Simulation summary

With r²SCAN, we obtain for La2Pt4ZnAl3 [#115] (remark: elastically unstable) a stiffness matrix element C11 of 134 GPa, a stiffness matrix element C12 of 104 GPa, a stiffness matrix element C13 of 117 GPa, a stiffness matrix element C33 of 145 GPa, a stiffness matrix element C44 of 34.6 GPa and a stiffness matrix element C66 of -12.4 GPa. Calculations on HfV2O4 [#74] with GGA-PBEsol yield a computed VBM–CBM gap of 0.52 eV. Calculations on Mg4Ag2In5 [#10] with r²SCAN yield a reflectivity (450 nm) of 82 %, a reflectivity (550 nm) of 84 %, a reflectivity (633 nm) of 86 % and a reflectivity (650 nm) of 86 %. With r²SCAN, we obtain for AgZnGaS3 [#8] a r2SCAN electronic dielectric constant of 6.04. Calculations on BaRu2Ge2B [#123] with r²SCAN yield a mean imaginary dielectric constant ε₂ due to interband transitions at wavelengths of 800 to 2500 nm of 23. With r²SCAN, we obtain for Mg2Ni3Ga2 [#166] a N(EF) of 0.36 per eV per atom. With r2SCAN+rVV10, we obtain for HgInSbTe [Cmmm] a mass density of 6.37 g cm⁻³, a decomposition energy ΔEd (compound minus competing phases) of 104 meV per atom, an atomization energy per atom of 2.29 eV atom⁻¹ and a DOS(EF) of 0.01 per eV per atom. Calculations on a-Si0.93Al0.07OxNy (N/(N+O) = 0.91) with r2SCAN+rVV10 (remark: a learned potential made the glass) yield a high-frequency relative permittivity (ε∞) of 4.01 and a static relative permittivity of 8.44. With r²SCAN, we obtain for MoAlB4 [#191] a ρλ along the c-axis of 8.800 10⁻¹⁶ Ω m². With HSE06, we obtain for Cu2Ga2TeS3 [#5] a computed smallest direct gap of 1.77 eV, a computed band-gap energy (incl. SOC) of 1.73 eV and a computed lowest direct bandgap including spin-orbit interaction of 1.73 eV. With r²SCAN, we obtain for ScMgFe4 [#216] an enthalpy of formation of -0.01 eV atom⁻¹. With r2SCAN+rVV10, we obtain for C7H6AuCl3N2 [#9] an electron density-of-states effective mass of 4.4 m₀, a NC (300 K) of 2.3e+20 cm⁻³, a gap to the next-higher conduction band of 0.00 eV, a hole mass of 6.3 m₀, an effective hole mass for density of states calculations of 5.6 m₀ and an effective density of states at the valence band edge at 300 K of 3.3e+20 cm⁻³. Calculations on Sc2CuGaO5 [P3m1] with LDA (remark: doubtful: it includes the strain energy of another functional's geometry) yield an enthalpy of formation of -2.67 eV atom⁻¹. With r²SCAN, we obtain for Ca2Ni3IrSb4 [#115] a N(EF) of 0.64 per eV per atom. With HSE06 + spin-orbit coupling, we obtain for holes in Au3SnP7 [#11] a thermopower S with 1e+18 carriers/cm³ at 600 K of 313 μV/K, a thermopower S with 1e+19 carriers/cm³ at 600 K of 368 μV/K, a thermopower S with 1e+20 carriers/cm³ at 600 K of 187 μV/K and a thermopower S with 1e+21 carriers/cm³ at 600 K of 46 μV/K. Calculations on the (1 0 1) facet of scheelite-type yttrium orthovanadate [#88] (top layer Y, then O) with r²SCAN yield a shift of the outer Y atoms toward the vacuum, relative to the slab midplane of -0.35 Å. With r2SCAN+rVV10, we obtain for Pb2Sn3Se6 [#12] a mean Pb Bader volume of 26.5 Å³, a mean Sn Bader volume of 21.7 Å³ and a mean Se Bader volume of 33.0 Å³. Calculations on Sb2Te3 [C2/m] with r2SCAN+rVV10 yield a F_vib including zero-point energy at 50 K of 15 meV per atom, a F_vib including zero-point energy at 100 K of 6 meV per atom, a F_vib including zero-point energy at 200 K of -27 meV per atom, a F_vib including zero-point energy at 298 K of -72 meV per atom, a F_vib including zero-point energy at 600 K of -255 meV per atom and a F_vib including zero-point energy at 1000 K of -558 meV per atom. Calculations on CaCoPH [#166] with SOGGA11 yield a volume per atom of 15.1 Å³ per atom. Calculations on VIrCo [#194] (-0.75% biaxial strain in the (0001) plane) with r²SCAN yield a volume per atom of 12.2 Å³ per atom. With r²SCAN, we obtain for TlSnF7 [#14] a shortest Sn–F distance of 1.96 Å and a shortest Tl–F distance of 2.17 Å. Calculations on In2ZrF6 [#12] with r2SCAN+rVV10 yield an effective electron mass at 8° to the a direction of 0.99 m₀, a me* (8° from c*) of 1.5 m₀ and an electron m* (∥ b) of 4.6 m₀. Calculations on rock salt calcium oxide (+2% biaxial strain in the (110) plane) with LDA yield a volume per atom of 13.5 Å³ per atom. In the lab, unstrained CaO (Fm-3m) shows a volume of 13.92 Å³/atom (298 K, diffraction). Calculations on Al3BP3As [Pmm2] (+0.5% biaxial strain in the (001) plane) with r²SCAN yield a maximum distance from B to its first-shell neighbors of 2.158 Å and an out-of-plane strain normal to (001) of -0.395 %.